First-principles data

1. TiNbB3 (Cmcm): r²SCAN cell volume per atom 9.7 Å³/atom
2. SrAu2ZnSn (F222), I-4m2 ordered phase: GGA-PBEsol cell volume per atom 22.6 Å³/atom
3. LaCmZr2O7 (Imma): r²SCAN cell volume per atom 14.1 Å³/atom
4. Zr3In (Pmmm): r2SCAN-L cell volume per atom 22.7 Å³/atom [experimental value: Zr3In (Pm-3m): volume 22.18 Å³/atom (diffraction)]